When Ge2 In3 Ir1 La3 (#189) is calculated with DFT-r2SCAN, the average Bader volume of La is 23.3 Å^3, the average Bader volume of Ir is 26.5 Å^3, the average Bader volume of In is 22.7 Å^3 and the average Bader volume of Ge is 28.5 Å^3.
We ran DFT-r2SCAN on Cs2 F6 Se1 (#164) and found that its G is 11.8 GPa, its Young's modulus E is 30.5 GPa, its Poisson's ratio (μ) is 0.29, its mass density is 4.45 g/cc, its bulk modulus under hydrostatic loading is 23.7 GPa and its universal anisotropy is 0.46.
We ran DFT-HSE06 on F5 Ga1 Sn1 (#71) and found that its calculated VBM–CBM gap is 4.27 eV.
We ran DFT-r2SCAN on Pt3CrO8 (P63mc) and found that its phonon free energy at 50 K is 76 meV per atom, its phonon free energy at 100 K is 75 meV per atom, its phonon free energy at 200 K is 68 meV per atom, its phonon free energy at 298 K is 55 meV per atom, its phonon free energy at 600 K is -19 meV per atom and its phonon free energy at 1000 K is -172 meV per atom.
We ran r²SCAN+SOC on C12H10N4 (#14) and found that its energy separation of the spin-split valence bands is 0.00 meV, its valence-band spin-splitting coefficient α is 0.00 eV Å, its CB spin splitting is 0.00 meV and its conduction-band spin-splitting coefficient α is 0.00 eV Å.
When Mg(Y) in N3 W1 Y1 (#15) (site 4e at 0 0.09 0.25, in the growth that favours it most) is calculated with r²SCAN with HSE06 band edges (remark: further charges may be stable), the defect formation enthalpy with the Fermi energy at midgap is 2.69 eV.
We ran DFT-HSE06 on Rb4CdAs2 (R-3m) and found that its calculated Eg^dir is 1.200 eV, its hole eff. mass (directional harmonic avg.) is 2.039 mₑ, its G_VRH is 6.53 GPa, its E_VRH is 16.89 GPa, its elastic modulus C11 is 24.06 GPa and its elastic modulus C12 is 8.52 GPa.
When In1 Mg3 Pd1 (#12) is calculated with DFT-r2SCAN, the stiffness coefficient c11 is 89.1 GPa, the stiffness coefficient c12 is 33.1 GPa, the stiffness coefficient c13 is 44.0 GPa, the stiffness coefficient c22 is 104 GPa, the stiffness coefficient c23 is 41.6 GPa and the stiffness coefficient c33 is 97.4 GPa.
When Se(Cd) in wurtzite cadmium selenide (#186) is calculated with DFT-HSE06, the E_ZPL (electron capture, initial charge +1) is 1.14 eV, the Franck–Condon relaxation energy on electron trapping by the +1 charge state is 0.57 eV, the ⟨ħω⟩ (e⁻ capture, initial q = +1) is 20 meV, the HR factor S, lower limit (e⁻ capture, charge state +1) is 28.9, the classical CC-diagram barrier to nonradiative electron trapping by a defect of charge +1 is 0.14 eV and the luminescence peak if a centre of charge +1 captures an electron radiatively is 0.57 eV.
We ran r²SCAN+rVV10 on Rb2TeI2Br4 (I4/mmm) and found that its electron effective mass is 0.35 mₑ.
We ran DFT-PBEsol on L10 VPt and found that its volume is 13.8 Å^3/atom. When it is measured, the volume is 14.08 Å³/atom (diffraction).
When Mn1 Sn6 (#63) (at 1 GPa) is calculated with DFT-r2SCAN, the magnetic moment per atom is 0.52 μ_B/atom.
We ran r²SCAN+SOC on hole carriers in wurtzite cadmium telluride (remark: The undoped crystal's own electrons and holes change the coefficient by 10 μV/K or more up to 10¹⁸ per cm³ at 900 K, and the second set's often at heavier doping and lower temperature too. Those values hang on the gap, and on giving electrons and holes the same relaxation time. r2SCAN usually makes a gap too narrow. HSE06 gives these bands a gap of 1.32 eV) and found that its largest ratio of power factor to scattering time at 300 K is 5.2 ×10¹⁰ W/(m K² s), its largest ratio of power factor to scattering time at 600 K is 15 ×10¹⁰ W/(m K² s) and its largest ratio of power factor to scattering time at 900 K is 26 ×10¹⁰ W/(m K² s).
When H(i) in arsenopyrite-type rhodium diphosphide is calculated with r²SCAN with HSE06 band edges (remark: further charges may be stable), the charge-state transition level (-/+) referenced to the VBM is 0.64 eV and the charge-state transition level (-/+) under the CBM is 0.19 eV.
We ran r²SCAN+rVV10 on Ag1 Nb1 Se4 Tl2 (#70) and found that its average Bader volume of Tl is 31.8 Å^3, its average Bader volume of Ag is 22.1 Å^3, its average Bader volume of Nb is 14.8 Å^3 and its average Bader volume of Se is 32.9 Å^3.
We ran r²SCAN shifted to the HSE06 gap on O7 P2 Pd1 Sr1 (#74) and found that its long-wavelength refractive index is 1.76, its high-frequency dielectric constant is 3.11, its index of refraction at 589 nm is 1.79, its double refraction at long wavelengths is 0.084, its Δn at 589 nm is 0.096 and its energy at which direct absorption first reaches 1 per micrometre is 4.71 eV.
We ran DFT-PBEsol on nickel carbide (Ni3C) (#167) (+2% uniaxial strain along [11-20], other dimensions held) and found that its frequency of the lowest Γ-point optical mode (negative values denote imaginary frequencies) is 132.0 cm⁻¹.
When interstitial H in BaCu2GeSe4 (P3121) (in the growth that favours it most) is calculated with r²SCAN+rVV10 with HSE06 band edges (remark: further charges may be stable), the formation energy (charge +1, Fermi level at VBM) is 1.09 eV, the formation energy (charge 0, Fermi level at VBM) is 1.77 eV and the formation energy (charge -1, Fermi level at VBM) is 2.39 eV.
When C2/m TiO(201) on Cmcm BaCu4S3(011) is calculated with r²SCAN+rVV10, the shortest interatomic distance across the interface is 1.97 Å and the interface dipole potential step ΔV is -1.23 eV.
When BaW2O6 (P-31m) is calculated with MS2, the calculated VBM–CBM gap is 0.00 eV.
We ran r²SCAN+rVV10 on Ba3Ce2ThBi6 (C2/m) and found that its density of states at the Fermi level with spin-orbit coupling is 0.48 per eV per atom.
We ran DFT-r2SCAN on Mo4 V5 W2 (#12) and found that its density of states at the Fermi level with spin-orbit coupling is 0.71 per eV per atom.
We ran DFT-HSE06 on the (N(O)–H(i)) defect complex in sinoite (disilicon dinitride oxide) and found that its net spin magnetic moment ms at defect charge +1 is 1 μB, its net spin magnetic moment ms at defect charge 0 is 0 μB and its net spin magnetic moment ms at defect charge -2 is 0 μB.
When Al6 La1 Y2 Zn6 (#69) is calculated with PET-OMat-S (machine-learned potential), the volume is 19.1 Å^3/atom.